SnCoCu$_{2}$S$_{4}$ (#121), at T = 300 K by r2SCAN → phononic part of the thermal conductivity 10 W/m-K, monoisotopic lattice thermal conductivity 10 W/m-K, lattice thermal conductivity including grain-boundary scattering (100 nm grains) 4.3 W/m-K, lattice thermal diffusivity 5.3 mm²/s, C$_{V}$/V 1.94 MJ/(m³ K), heat-capacity-weighted anharmonic linewidth-to-frequency ratio in percent 1.7; vs measured: thermal conductivity 4.2 W/(m K) (polycrystal, 97% dense, 298 K, laser flash with Dulong-Petit heat capacity)
SrCo2SbF8 (P-1) by r2SCAN+U → bandgap calculated with spin–orbit coupling (SOC) 0.00 eV